Calculated properties

At the PBEsol level, hcp Mg (P63/mmc) (+1.5% biaxial strain in the (0001) plane) shows a density of states within about 0.2 eV of the Fermi level of 0.434 states/eV per atom, a mean Fermi velocity of 9.254 10⁵ m/s, a Drude plasma energy (mean over directions) of 7.719 eV, a Drude plasma energy (in the basal plane) of 7.626 eV, a Drude plasma energy (along c) of 7.902 eV and a resistivity times mean free path, ρλ (mean over directions) of 9.498 10⁻¹⁶ Ω m².
According to r2SCAN+D4, monoclinic P4O2S6 (C2/c) has a formation energy of -0.6 eV per atom.
At the LDA level, cubic InB3P4 (P-43m) (remark: doubtful: it includes the strain energy of another functional's geometry) shows an energy of mixing from InP and BP in the F-43m structure of 400.1 meV/atom.
According to PBEsol, from the optical spectrum, cubic KCd2 (Fd-3m) (wavelength: 800, thickness: 10) has a plasma energy of the free electrons of 4.55 eV.
According to vdW-DF, fergusonite LaNbO4 (C2/c) has a calculated smallest direct gap of 3.868 eV. Experimentally, it has an optical gap of 4.35 eV (from a fit that allows for excitons, at an unstated temperature, by diffuse reflectance, on a powder).
At the PBE level, orthorhombic BaIn2Se4 (Cccm) shows a density of 4.93 g/cm³, an energy above competing phases of 8 meV/atom and a cohesive energy of 3.47 eV/atom.
At the r2SCAN+rVV10 level, Y3Mn4ZnGa (C2/m) shows a formation energy of -0.3 eV per atom.
According to MS2, cubic LaAl6 (Pm-3m) (remark: without LO-TO splitting) has a highest zone-center phonon frequency of 600 cm⁻¹.
According to HSE06@PBE, a sheet of MoSeTe (Cm) (2 layers) (remark: doubtful) has a surface ionization energy of 5.0 eV.
According to PBEsol, Mg4Hg4S5Se3 (R3m) has a formation energy of -0.7 eV per atom.
According to r²SCAN, hcp Hf (P63/mmc) (at 4 gigapascals) has a resistivity from phonons at 300 K (in the basal plane) of 26.62 μΩ cm, a resistivity from phonons at 300 K (along c) of 24.46 μΩ cm, an electron-phonon coupling constant λ of 0.380 and an electrons' mean free path at 300 K of 5.785 nm. In the lab, Hf (P63/mmc) at ambient pressure shows an electron–phonon coupling constant of 0.34 (by McMillan's formula). In the lab, Hf (hexagonal, P63/mmc) at ambient pressure shows a resistivity of 32 μΩ cm (single crystal, in the basal plane, 273 K) and a resistivity of 32.7 μΩ cm (single crystal, along c, 273 K).
According to r²SCAN, cubic Cs3InF6 (Fm-3m) has a density of 4.53 g/cm³, an energy above competing phases of 19 meV/atom and a cohesive energy of 3.93 eV/atom.
According to GFN1-xTB (tight binding), tetragonal SnSi5 (I-4m2) (+3% biaxial strain parallel to (001)) has a volume of 24 Å³ per atom.
At the PBE level, α-Ti (P63/mmc) shows a volume of 17 Å³ per atom. In the lab, it shows a volume of 17.66 Å³/atom (diffraction).
According to an independent-particle absorption spectrum (r2SCAN, shifted to HSE06's gap), double perovskite Sr2ZnMoO6 (I4/m) has a birefringence at 589 nm of 0.009, a refractive index at 589 nm of 2.31 and a calculated height of the onset of absorption above the band gap of 0.14 eV.
At the PBEsol level, trigonal ordered Mg0.5Zn0.5O (P3m1) (+1.5% biaxial strain parallel to (0001)) shows a static dielectric constant of 8.